Computed values

- Sr₂GeS₄ (Ama2, #40): r2SCAN meta-GGA mass per unit volume 3.44 g/cm³, energy relative to competing phases -45 meV atom⁻¹, cohesive energy 4.39 eV/atom; vs observed: Sr2GeS4 (monoclinic, P21/m): density 3.56 g/cm³ (calculated from X-ray cell)
- scandium oxyfluoride (P2₁/c, #14), 300 K: r2SCAN meta-GGA lattice thermal conductivity 6.2 W/(m K), isotopically pure κph 6.2 W/(m K), lattice thermal conductivity at a crystallite size of 100 nm 5.2 W/(m K), phonon thermal diffusivity 2.3 mm²/s, isochoric heat capacity per unit volume 2.67 MJ/(m³ K), mode-heat-capacity-weighted average anharmonic linewidth as a percentage of frequency 1.9
- HgCu₂GeSe₂S₂ (C2, #5), Hg-site Pm (PmHg), growth conditions giving the lowest defect formation energy: r2SCAN with HSE06 band edges formation energy (charge +1, Fermi level at VBM) 0.83 eV, formation energy (charge 0, Fermi level at VBM) 1.58 eV
- SrAuGa2Ge (Imm2): r2SCAN meta-GGA wavelength of the reflectance dip 460 nm, reflectivity at the dip 49 %
- tungsten mononitride/aluminum nitride (000-1): r2SCAN meta-GGA energy per unit interface area -0.02 J m⁻²
- defect chalcopyrite zinc thiogallate: revPBE+D3 formation energy from the elements -0.78 eV/atom
- Au₃O₄ (P2₁/c, #14): r2SCAN meta-GGA incompressibility 88 GPa
- Ta2MnPd9 (I4/mmm), +2.4% uniaxial strain along [100], other dimensions held: r2SCAN meta-GGA (remark: not the ground state) net spin moment 0.42 Bohr magnetons per atom
- NbSbF₁₀ (P-1, #2), holes: HSE06 + SOC (remark: The holes are so heavy that they may hop rather than move in bands, which the calculation assumes) thermoelectric power (TEP) at 600 K with doping of 1e+18 per cubic centimetre 837 μV/K, thermoelectric power (TEP) at 600 K with doping of 1e+19 per cubic centimetre 639 μV/K, thermoelectric power (TEP) at 600 K with doping of 1e+20 per cubic centimetre 441 μV/K, thermoelectric power (TEP) at 600 K with doping of 1e+21 per cubic centimetre 245 μV/K
- Cr₃InMg₂S₈ (R-3m, #166): r2SCAN meta-GGA 1D u_rms(Mg) at 298 K 0.094 angstrom, 1D u_rms(In) at 298 K 0.094 angstrom, 1D u_rms(Cr) at 298 K 0.078 angstrom, 1D u_rms(S) at 298 K 0.085 angstrom
- zinc blende mercury selenide (F-43m, #216), ε_biax = -2% in the (111) plane: PET-OMat-S (machine-learned potential) atomic volume 30.1 Å3/atom; vs observed: unstrained HgSe (F-43m): volume 27.98 Å³/atom (diffraction)
- In₂RbCsI₈ (R-3, #148): r2SCAN+rVV10 EFG Vzz (Cs) -3.28 ×10²¹ V/m², EFG asymmetry (Cs) 0.00, unsigned quadrupole coupling constant (QCC) of Cs 0.272 MHz, highest ν_NQR(Cs) 0.058 MHz, EFG Vzz (Rb) 0.065 ×10²¹ V/m², EFG asymmetry (Rb) 0.00